First-principles data

Formula, Space group, System, Functional, Remark, Result, lab value
TlSc2PuO8, "Cmmm, #65", -, HSE06, -, theoretical min. direct gap 2.52 eV, -
Co4AgRu5, "P4/mmm, #123", -, GGA-PBEsol, -, isotropic aggregate VS 3.397 km s⁻¹; Debye temperature from elastic constants 487.2 K, -
IrTlPbH6, "P3m1, #156", -, r²SCAN, -, principal component of the electric field gradient at the thallium site 3.60 ×10²¹ V/m²; thallium electric field gradient (EFG) asymmetry parameter 0.00; lead electric field gradient (EFG) asymmetry parameter 0.00, -
AgNb2Se4, "P3m1, #156", -, r2SCAN+rVV10, -, spectral reflectance R(λ) at 450 nm 42 %; spectral reflectance R(λ) at 550 nm 40 %; spectral reflectance R(λ) at 633 nm 34 %; spectral reflectance R(λ) at 650 nm 33 %, -
Pd2TiAl, "P4/mmm, #123", -, r²SCAN, -, small-sphere absorption in water over the 400–700 nm range 19 μm²/μm³; small-sphere absorption in water over the 700–1350 nm range 6.5 μm²/μm³, -
Mo2AlN, "P63/mmc, #194", -, r²SCAN, -, D(E) averaged from about 0.4 eV below to about 0.4 eV above EF 0.614 states/eV per atom, -
Y2Fe3Ir, "P63/mmc, #194", -, r²SCAN, -, free-carrier plasma frequency 2.43 eV; r.m.s. Fermi speed 2.72 ×10⁵ m/s; ρ·λ 27.1 ×10⁻¹⁶ Ω m²; smallest intraband plasma frequency 2.02 eV; largest intraband plasma frequency 3.09 eV; resistivity–mean free path product along the best axis 18.6 ×10⁻¹⁶ Ω m², -
pyrochlore Lu2V2O7, "Fd-3m, #227", -, r2SCAN+U, -, largest site-resolved magnetic moment 0.84 μ_B; volume magnetization μ0M 0.19 T; energy of the lowest non-ferromagnetic order relative to the ferromagnetic state 6 meV per magnetic atom, "ordered moment 0.97 μB (powder, for V, 5 K, SQUID saturation moment per V), saturation moment per atom 0.169 μB (pyrochlore, 4.2 K)"
Sc3SbTe2, P-3m1, -, r²SCAN, -, ρ(300 K) for 8 nm × 8 nm wire from r2SCAN 58.1 μΩ cm, -
C6H8O4, "P1, #1", at 1 GPa, LDA, doubtful, electron band mass 2.45 m0, -
orthorhombic PtSi, Pnma, -1.5% biaxial strain in the (100) plane, GGA-PBEsol, -, D(E) averaged from about 0.2 eV below to about 0.2 eV above EF 0.237 states/eV per atom; strain energy 7.031 meV per atom; mean biaxial stress (tension positive) -4.940 GPa, -
HfZr5Al2, "Pbam, #55", -, r²SCAN, -, N(EF) 0.70 per eV per atom, -